First-principles data

orthorhombic TiNbCu2 (space group Pmmm, no. 47) was studied in DFT (r2SCAN) (remark: without LO-TO splitting), where its maximum zone-center phonon frequency (no LO-TO splitting) equals 271 cm^-1.
B2 RuHf (space group Pm-3m) was studied in SCAN (remark: without LO-TO splitting), where its maximum zone-center phonon frequency (no LO-TO splitting) equals 165 cm^-1.
hexagonal ScIn3C3 (space group P-6m2, no. 187) was studied in DFT (PBEsol) (remark: without LO-TO splitting), where its maximum zone-center phonon frequency (no LO-TO splitting) equals 522 cm^-1.
cubic PbSi5N8 (space group F-43m, no. 216) was studied in PET-OMAD-S (machine-learned potential) (remark: without LO-TO splitting), where its maximum zone-center phonon frequency (no LO-TO splitting) equals 1017 cm^-1.
Within DFT (PBE), cubic MnNiSb (space group F-43m, no. 216) (with the lattice vectors of MnPtSb) (remark: without LO-TO splitting) is found to have a maximum zone-center phonon frequency (no LO-TO splitting) of 160 cm^-1.
Within DFT (PBEsol), hexagonal PtPb (space group P6_3/mmc, no. 194) (remark: without LO-TO splitting) is found to have a maximum zone-center phonon frequency (no LO-TO splitting) of 169 cm^-1.
Experiment gives LaCuO2 (R-3m) a highest zone-centre phonon of 652 cm⁻¹ (3-layer polytype, powder, Raman). Within PET-OMAD-S (machine-learned potential), delafossite LaCuO2 (space group R-3m) (remark: without LO-TO splitting) is found to have a maximum zone-center phonon frequency (no LO-TO splitting) of 626 cm^-1.
Within PET-MAD-S 1.6 (machine-learned potential), a sheet of PbSnO2 (strained +1% along both in-plane axes) (remark: without LO-TO splitting) is found to have a maximum zone-center phonon frequency (no LO-TO splitting) of 490 cm^-1.